Compound & Space group & System & Method & Volume [Å³/atom] & experimental value \\
\hline
InAl5SbAs5 & Pmm2 & - & DFT-r2SCAN & 24.7 & - \\
bcc Ar & - & - & PET-OMAD-S+D3(BJ) (machine-learned potential) & 37.8 & - \\
RuCo3Ag & R3m, #160 & - & MACE-MPA-0 (machine-learned potential) & 13.1 & - \\
YCuNiS4 & Cm, #8 & - & r2SCAN+rVV10 & 18.9 & - \\
La2Pt4ZnAg3 & C222, #21 & -2% biaxial strain in the (100) plane & DFT-HSE06 & 20.3 & - \\
Sr5Mg4Ag & P4/mmm, #123 & - & DFT-r2SCAN & 35.3 & - \\
YNiSi & P-6m2 & - & DFT-PBEsol & 17.3 & - \\
Na4BaCl6 & Cmcm, #63 & - & r2SCAN+rVV10 & 24.1 & - \\
LiNbO3-type ZnSnO3 & R3c & -0.75% biaxial strain in the (11-20) plane & PET-OMat-S (machine-learned potential) & 11.7 & - \\
Nb2IrPd & P4/mmm, #123 & - & DFT-r2SCAN & 16.0 & - \\
KBe2BO3F2 & R32, #155 & started as C2 & SevenNet-l3i5+D3(BJ) (machine-learned potential) & 11.8 & volume 11.78 Å³/atom (diffraction) \\
K2PaU2S6 & C2/m, #12 & - & r2SCAN+rVV10 & 28.9 & - \\
Ca2PbUO6 & R3, #146 & - & DFT-r2SCAN & 15.7 & - \\
LiAsF6·H2O & Imma, #74 & - & DFT-r2SCAN & 10.8 & - \\
Ca4Au5Sn3 & Cm, #8 & - & DFT-r2SCAN & 23.7 & - \\
Hf3Ti2Zn3 & Immm, #71 & - & DFT-r2SCAN & 17.7 & - \\